[DFT (r2SCAN)] scandium zirconate (Sc4Zr3O12) (space group P-1): average phonon frequency of the Sc atoms = 272 cm-1, average phonon frequency of the Zr atoms = 223 cm-1, average phonon frequency of the O atoms = 435 cm-1
[DFT (r2SCAN)] GaPt3Ru3 (space group P6_3/m): formation energy = -0.2 eV/atom
[DFT (r2SCAN)] L21 SnCo2Ti: computed VBM–CBM gap = 0.0 eV
[r²SCAN+U] AmMoP2O8 (space group C2/m): electron density-of-states effective mass = 31 m₀, NC (300 K) = 4.4e+21 cm^-3, energy offset of the next same-spin conduction band = 2.47 eV, effective mass of a hole (m*h) = 11 m₀, density of states effective mass of holes = 8.9 m₀, effective density of states in the valence band at 300 K = 6.7e+20 cm^-3
[DFT (PBEsol)] NbInTlNaTe4 (space group I222): lowest ω_opt(Γ) (< 0 if imaginary) = 26.34 cm-1
[PBEsol+DMFT] Ag4TiSc (space group P4/mmm): largest lasting magnetic moment of any d shell in the paramagnetic regime = 0.591 μB, maximum short-time (τ = 0) d-shell moment = 1.770 μB, quasiparticle mass renormalisation = 1.624
[r²SCAN+rVV10] TaI2Cl2 (space group Immm): energy above the convex hull = 0.0 meV per atom, cohesive energy Ec = 3.89 eV/atom, mass per unit volume = 5.57 g/cm3, E_form (SOC) = -1.102 eV/atom
[hybrid DFT (HSE06)] AlB2-type ZrB2 (space group P6/mmm), -0.8% uniaxial strain along [1-100]: average volume per atom = 10 Å³/atom; vs experiment: unstrained ZrB2 (P6/mmm): volume = 10.18 Å³/atom (diffraction)
[DFT (r2SCAN)] hafnium monoxide (HfO) (space group P-62m), uniaxial strain ε = -2% along [11-20]: unit-cell parameter a = 5.199 Å, lattice parameter c = 3.195 Å, mass per unit volume = 13.12 g/cm3, mean nearest-neighbour distance = 2.149 Å, d_min(O–first shell) = 2.103 Å, longest O bond length in the first coordination shell = 2.243 Å
[r²SCAN+rVV10 shifted to the HSE06 gap] UPaPbS6 (space group P-31c): static refractive index n(0) = 2.78, ε_inf = 7.72, RI at 589 nm = 3.32, long-wavelength Δn = 0.186, Δn(589 nm) = 0.025, absorption threshold for vertical transitions at α = 1 μm⁻¹ = 1.57 eV
[r²SCAN+rVV10] Ag2GeTeSe2 (space group Imm2), (100) surface: surface energy = 0.4 J/m^2
[DFT (r2SCAN)] CdScNpO6 (space group P-31c): energy above the convex hull = 77 meV per atom, cohesive energy Ec = 5.59 eV/atom, mass per unit volume = 6.70 g/cm3, E_form (SOC) = -2.692 eV/atom
[r²SCAN+rVV10] ScTeI (space group Pmmn), isolated sheet, 3L: E_vac − E_CBM = 4.4 eV
[HSE12] BiLu2AsO8 (space group C2), under biaxial strain of +2.4% in the (001) plane (remark: doubtful: the cells may differ in a second way, such as a distortion that only some of them made, so their differences needn't come from the stated change): computed min. direct gap = 3.519 eV
[hybrid DFT (HSE06)] C16H20CoN14S2 (space group P-1), (010) surface, ending in H (out of 3 H) over 2 H (out of H2N2), C (out of CH), C, H (out of CH), 2 N (out of H2N2), 2 H (out of 3 H) and CHN, from the bulk band edges: surface ionization potential (IP) = 5.1 eV
[DFT (r2SCAN)] Y2RhSi3 (space group P63/mmc): Rh-site Vzz = 10.7 ×10²¹ V/m², Rh-site field-gradient asymmetry parameter = 0.00, Si-site Vzz = -2.01 ×10²¹ V/m², Si-site field-gradient asymmetry parameter = 0.39
[r²SCAN+U] ericlaxmanite (Cu4O9As2): computed smallest direct gap = 2.20 eV
[DFT (r2SCAN)] BiSc3N (space group R-3m): mass per unit volume = 6.575 g/cm3, mean nearest-neighbour distance = 2.430 Å, mean separation ⟨d⟩ between nitrogen and its 6 closest neighbors = 2.244 Å
[r²SCAN with HSE06 band edges] BeCu2SiS4 (space group I-42m), Si_Be center (remark: further charges may be stable): number of unpaired electrons in the +2 charge state = 0.00, number of unpaired electrons in the +1 charge state = 1, number of unpaired electrons in the 0 charge state = 0.00, number of unpaired electrons in the -2 charge state = 0.00
[DFT (r2SCAN)] W5Ta4 (space group C2/m), on the lattice of W5Mo4: electronic density of states near the Fermi level (within about 0.2 eV) = 0.513 states/eV per atom
[r²SCAN+rVV10] In3PaBr7 (space group Cm): average electron effective mass = 23.00 m₀
[DFT (r2SCAN)] YLiB12 (space group Fm-3m): formation energy = -0.3 eV/atom
[DFT (r2SCAN)] Sc8C3NS3 (space group R-3m) (remark: metallic, and in good metals electrons carry most of the heat): bulk/shear modulus ratio = 1.34, longitudinal speed of sound = 8.38 km s⁻¹, transverse speed of sound = 5.12 km s⁻¹, mean sound velocity vm = 5.66 km s⁻¹, Debye temperature (ΘD) = 674 K, minimal lattice thermal conductivity (k_min) = 1.7 W/m-K
[r²SCAN with HSE06 band edges] strontium metaniobate (SrNb2O6) (space group P2_1/c), Nb_Sr center (remark: further charges may be stable): (3+/2+) defect level above the top of the valence band = 3.30 eV, (2+/+) defect level above the top of the valence band = 3.90 eV